Computed values

formula; space group; system; method; cell volume per atom [Å³/atom]; lab value
BaBiO3; Pm-3m; at 8 GPa; LAK; 16.2; BaBiO3 (C2/m) at ambient pressure: volume = 16.35 Å³/atom (diffraction)
LaSe₂; P4/nmm, No. 129; -; r2SCAN+rVV10; 25.6; -
Cs₂Ge₃Te₈Zn; P2₁2₁2₁, No. 19; -; DFT (PBEsol); 34.9; volume = 35.86 Å³/atom (293 K, diffraction)
LiSbSe₂; R-3m, No. 166; -; DFT-LDA; 21.7; -
Cl₄NRe; I4, No. 79; -; r2SCAN+rVV10; 22.5; -
Al₉Pt₂Y; I4₁/amd, No. 141; -; DFT (r2SCAN); 16.7; -
Al₂Ni; Immm, No. 71; -; r2SCAN+rVV10; 14.1; -
CdMgSe₆Zn₄; Cm, No. 8; -; DFT (r2SCAN); 24.3; -
Zn3Pb3Se5Te; P3m1; -; DFT (PBEsol); 29.7; -
Br₄PbSr; P4/mmm, No. 123; -; DFT (PBEsol); 32.3; -
Cs3SO4H; P-43m; -; hybrid DFT (HSE06); 24.3; -
GeTe2; I-42d; -; r2SCAN+rVV10; 33.8; -
CoO₆PuSr; P-31c, No. 163; -; r2SCAN+U; 13.9; -
ordered Ca₂IrIn₀.₅Ga₀.₅N; I4/mmm, No. 139; -; hybrid DFT (HSE06); 19.5; -
Au2Al3Si5; P3; -; DFT (r2SCAN); 19.3; -
NbTe₆V₂; C2/m, No. 12; -; r2SCAN+rVV10; 26.1; -